DFT results

## Ga4SiO8 [C2/m], +3% biaxial strain in the (001) plane
PET-OMAD-S (machine-learned potential) results
cell volume per atom: 11 Å³ per atom

## CdZn4S5 [P3m1]
DFT (r2SCAN) results
Fröhlich coupling constant α for electrons: 0.615
polaronic binding energy of a conduction electron: 25 meV
effective mass of the electron polaron: 0.26 m0
average energy of the polar longitudinal-optic modes: 41 meV

## Fe2Ir [No. 63]
DFT (r2SCAN) results
elastic shear modulus: 103 GPa
tensile modulus: 268 GPa
ν: 0.30
mass density: 12.9 g/cc
bulk modulus (K): 221 GPa
universal elastic anisotropy index: 0.73

## La2AgCuSi2 [No. 187]
hybrid DFT (HSE06) results
density of states within about 0.2 eV of the Fermi energy: 0.188 states/eV per atom
shear modulus (VRH average): 50.73 GPa
E_VRH: 126.0 GPa
elastic stiffness c11: 166.1 GPa
elastic stiffness c12: 52.41 GPa
elastic stiffness c13: 48.35 GPa

## LaRu3Si2 [No. 191]
DFT (r2SCAN) results
elastic tensor component C11: 313 GPa
elastic tensor component C12: 95.1 GPa
elastic tensor component C13: 128 GPa
elastic tensor component C33: 325 GPa
elastic tensor component C44: 119 GPa

## rutile GeO2 [No. 136], N_O
hybrid DFT (HSE06) results
metastable ε(3+/2+) − E_v: 0.54 eV
metastable E_c − ε(3+/2+): 3.20 eV
metastable ε(2+/+) − E_v: 0.60 eV
metastable E_c − ε(2+/+): 3.14 eV

## Cs4Ga2Se5 [No. 2]
r²SCAN+rVV10 results
elastic tensor component C45: 0.9 GPa
elastic tensor component C46: -4.1 GPa
elastic tensor component C56: -0.1 GPa

## Cmcm CaAg(010) on I-42d CuAlS2(110)
r²SCAN+rVV10 results
shortest distance across the interface: 2.63 Å
interfacial dipole shift: -1.85 eV

## K3Na3NiF8 [No. 166]
r²SCAN+U results
cell volume per atom: 15 Å³ per atom

## Sc6WO12 [R-3], interstitial H
r²SCAN with HSE06 band edges results
number of singly occupied orbitals in the +1 charge state: 0.00
number of singly occupied orbitals in the 0 charge state: 1
number of singly occupied orbitals in the -1 charge state: 0.00

## CaHfF6 [No. 225]
DFT-PBEsol results
E_form: -3.9 eV/atom

## Y3CuZrS7 [No. 186]
PET-MAD-S 1.6 (machine-learned potential) results
minimum optical phonon frequency ω_min at the Γ point (imaginary modes negative): 21.24 cm⁻¹

## C15H16FeO2 [P21]
hybrid DFT (HSE06) results
calculated E_g (direct): 4.92 eV
calculated band gap including spin-orbit coupling: 4.87 eV

## BaLaCu2Ge2 [P-3m1]
DFT (r2SCAN) results
barium electric field gradient (V_zz): -12.6 ×10²¹ V/m²
η of the EFG at Ba: 0.00
magnitude of e²qQ/h at the Ba site: 71.8 MHz
highest zero-field quadrupole resonance frequency of the Ba nuclei: 35.9 MHz
lanthanum electric field gradient (V_zz): -2.09 ×10²¹ V/m²
η of the EFG at La: 0.00

## MnP3O9 [No. 9]
r²SCAN+U results
elastic tensor component C46: -23.2 GPa

## CsHgBr3 [No. 152], hole transport
HSE06 + spin-orbit coupling results
thermoelectric power at 300 K and a carrier density of 1e+18 cm⁻³: 580 μV K⁻¹
thermoelectric power at 300 K and a carrier density of 1e+19 cm⁻³: 383 μV K⁻¹
thermoelectric power at 300 K and a carrier density of 1e+20 cm⁻³: 192 μV K⁻¹
thermoelectric power at 300 K and a carrier density of 1e+21 cm⁻³: 31 μV K⁻¹

## Cd3Hg2Zn2Se7 [R3m]
Stillinger-Weber (force field) results
elastic stiffness c44: 21.20 GPa
Poisson's ratio from the Hill-averaged bulk and shear moduli: 0.302
polycrystalline longitudinal sound velocity: 3.769 km s⁻¹
shear sound speed (polycrystalline): 2.009 km s⁻¹
Debye characteristic temperature from elastic data: 224.8 K

## Y2RuGa8 [P4/mmm]
DFT (r2SCAN) results
E_form: -0.5 eV/atom

## Y6SiP2Te3 [C2/m]
r²SCAN+rVV10 results
elastic tensor component C11: 169 GPa
elastic tensor component C12: 24.5 GPa
elastic tensor component C13: 32.0 GPa
elastic tensor component C22: 138 GPa
elastic tensor component C23: 62.8 GPa
elastic tensor component C33: 130 GPa

## LiReO2F4 [No. 113]
r²SCAN and r²SCAN+rVV10 results
remark: signs depend on the cell's orientation
ionic Pockels coefficient r41: 0.56 pm/V
ionic Pockels coefficient r63: 0.14 pm/V

## CeOsSi3 [No. 107]
DFT (r2SCAN) results
net magnetization: 0.0 μB/atom

## In2BiSb [No. 122]
r²SCAN+rVV10 results
average phonon frequency of the In atoms: 110 cm⁻¹
average phonon frequency of the Bi atoms: 84 cm⁻¹
average phonon frequency of the Sb atoms: 118 cm⁻¹

## O as an interstitial at the interface of NiGe(010) on Ge(001), 1.55×10¹⁴ per cm²
hybrid DFT (HSE06) results
remark: another sort of site lies lower; an idealized interface; the same calculation in r2SCAN failed its lab check
electron Schottky barrier height: 0.59 eV
p-type Schottky barrier height: 0.16 eV

## Sr2Pd4SnSb3 [No. 115]
DFT (r2SCAN) results
interband ε_2 at 3 eV: 5.9
interband ε_2 at 5 eV: 7.2

## AgZn2GaSe4 [I-42m]
DFT (r2SCAN) results
remark: signs depend on the cell's orientation
electronic contribution to the Pockels coefficient r41: 2.78 pm/V
electronic contribution to the Pockels coefficient r63: 2.76 pm/V

## LuYPd4Ag4 [No. 38]
DFT (r2SCAN) results
bulk modulus K: 118 GPa

## CaV4O11 [No. 12]
DFT (r2SCAN) results
mass density: 3.09 g/cc
energy above the lowest-energy combination of other phases: 15 meV per atom
E_coh per atom: 5.90 eV/atom

## La4Mg3Ga [No. 123]
DFT (r2SCAN) results
elastic tensor component C11: 47.7 GPa
elastic tensor component C12: 36.0 GPa
elastic tensor component C13: 31.0 GPa
elastic tensor component C33: 44.3 GPa
elastic tensor component C44: 34.7 GPa
elastic tensor component C66: 35.8 GPa

## ordered Na0.5Li0.5CdAlF6 [No. 149]
a hybrid's calculation of manganese's light (HSE06 ΔSCF on r²SCAN+U's structure, scaled to measurement) results
luminescence energy of divalent manganese: 2.53 eV

## K3TaNb2B6O18 [No. 31]
DFT (r2SCAN) results
clamped-ion permittivity ε_∞ computed with the r2SCAN functional: 3.11

## LaYO3 [No. 187], +1.6% biaxial strain in (0001), no Poisson relaxation
MACE-MPA-0+D3(BJ) (machine-learned potential) results
energy relative to the unstrained structure: 7.493 meV per atom
average of the two in-plane principal stresses (tension taken as positive): 3.529 GPa

## ScNi4As2(0 0 1) [No. 136], t_film = 9.3 Å
HISS results
density of states within about 0.2 eV of the Fermi energy: 0.461 states/eV per atom